Simulation summary

Crystal, Symmetry, Case, observed, Method, Remark, Result
IrRh2In3, "Cmmm, No. 65", "(010) surface plane, 6.6 Å thin film", -, HSE06, -, DOS within ~0.2 eV of EF 0.374 states/eV per atom
Tl3F5, "Pnma, No. 62", -, -, r²SCAN0, -, computed bandgap 4.37 eV
HfTa4Si3, I4/mcm, -, -, r²SCAN+SOC, doubtful: it includes the strain energy of another functional's geometry, heat of formation -0.58 eV per atom
SrMg2P2, P-3m1, -, -, AFQMC on cohesion (with the RPA's size correction), -, AFQMC atomization energy per atom 3.511 eV per atom; relative correlation contribution to the cohesive energy 38 %
Pb2PoTe, I41/amd, -, -, r²SCAN+rVV10, -, net spin moment 0.00 Bohr magnetons per atom
Mg3B6C8, "P2_1, No. 4", -, -, r2SCAN, -, crystal density 2.38 g/cc; cohesive energy Ec 6.24 eV per atom
Mn2Pd4InBi, R-3m, -, -, r2SCAN, -, V/N 17.1 Å³ per atom
Li2HgSiS3Te, "Cm, No. 8", -, -, MACE-MPA-0 (machine-learned potential), -, frequency of the lowest Γ-point optical mode (negative values denote imaginary frequencies) 22.99 cm^-1
Ni5GeO4(BO3)2, "Pmc2_1, No. 26", -, -, r²SCAN+U, the magnetic order is undecided, maximum local moment m_max 1.68 μ_B; μ0M 0.14 T; energy of the lowest non-ferromagnetic order relative to the ferromagnetic state -22 meV per magnetic atom
Ta4FeP, P4/mcc, "Ni substituting for Fe, 1 in 4", -, PBEsol, -, substitution energy E_sub -0.37 eV
Ti2RuO6, "P4_2/mnm, No. 136", -, -, r2SCAN, -, maximum local moment m_max 1.10 μ_B; μ0M 0.00 T; energy of the lowest non-ferromagnetic order relative to the ferromagnetic state -15 meV per magnetic atom
La3IrAu, "Cmcm, No. 63", -, -, BEEF-vdW, doubtful: it includes the strain energy of another functional's geometry, heat of formation -0.71 eV per atom
TlHoTe2, "R-3m, No. 166", -, -, r²SCAN and r²SCAN+rVV10, -, ε(0) 20.4
orthorhombic PbBr2, -, "(100) surface plane, outermost layer Br, subsurface Pb and Br, from the bulk band edges", -, HSE06, -, surface ionisation energy 7.58 eV
BiSnSbO6, "P-31c, No. 163", N-on-O substitution, -, DD-RSH-CAM, further charges may be stable, (0/-) defect level above the top of the valence band 1.93 eV; (0/-) defect level below the bottom of the conduction band 2.28 eV
Sr2BN2Br, "R-3m, No. 166", -, -, r2SCAN, -, bulk modulus K 49 GPa
PdPbBr6, "R-3m, No. 166", -, -, GLLB-SC, doubtful, electron effective mass m* 0.22 m₀
tetragonal Cu2CdGeSe4, -, "(110) surface plane, outermost layer Se, subsurface 2 Cu", -, r2SCAN, -, work function 5.54 eV
BaSrPtZn, "R3m, No. 160", "(0001) surface plane, outermost layer Ba, subsurface PtZn", -, r²SCAN+rVV10, -, work function 2.62 eV
La2CuScS5, Cmc21, -, -, r2SCAN, -, bulk modulus K 82 GPa
Sr2RhCoSi2, "P-4m2, No. 115", -, -, r2SCAN, -, V/N 24.0 Å³ per atom
MnTa2S6, C2/m, at 300 K, -, r²SCAN+rVV10, -, third-order force as a percentage of the second-order force for classical thermal displacements 14; percentage contribution of four-phonon processes to the scattering of heat-carrying phonons 4; coherence contribution to lattice thermal conductivity in percent 1
K2AsS3, "C2/m, No. 12", -, -, r²SCAN+rVV10, -, electron effective mass along the b axis 0.96 m₀; effective mass mn* for electrons 12° away from [101] 0.98 m₀; effective mass mn* for electrons 6° away from [10−1] 2.8 m₀
InAl7P2As6, Pm, -, -, PBEsol, -, heat of formation -0.43 eV per atom
NaLaTeS, "R-3m, No. 166", -, -, r²SCAN with spin–orbit coupling, -, hole-band spin splitting 0.00 meV; VB spin-splitting coefficient α 0.00 eV Å; conduction band spin-splitting energy 0.00 meV; spin-splitting parameter α of the conduction band 0.00 eV Å
BaCuNpSe3, "P2_1/m, No. 11", -, -, r²SCAN+rVV10, -, magnitude of the Cu quadrupole coupling constant 7.34 MHz; highest-frequency Cu NQR line 3.79 MHz
MoCoNi2Si5, Imm2, "(010) surface, 5.7 Å film", -, HSE06, -, computed bandgap 0.00 eV
Sc6Mn3AlGa2C3, "C2/m, No. 12", under uniaxial strain of -0.8% in the [100] direction, -, r2SCAN, -, computed bandgap 0.00 eV
ordered Hf0.5Zr0.5Pd, "Pmc2_1, No. 26", -, -, r2SCAN, -, V/N 18.8 Å³ per atom
C14H14Cl2CuN2O2, "P-1, No. 2", -, "volume = 10.87 Å³/atom (297 K, diffraction)", r²SCAN+rVV10, -, V/N 10.2 Å³ per atom
RbZn11, "I4_1/amd, No. 141", -, -, r2SCAN, -, net spin moment 0.00 Bohr magnetons per atom
AlAsTe, "Pca2_1, No. 29", -, -, r2SCAN, -, centroid of the occupied Te 5s PDOS (E_VBM = 0) -11.54 eV; number of 5p electrons per tellurium atom in filled states 4.1; centroid of the occupied Te 5p PDOS (E_VBM = 0) -3.24 eV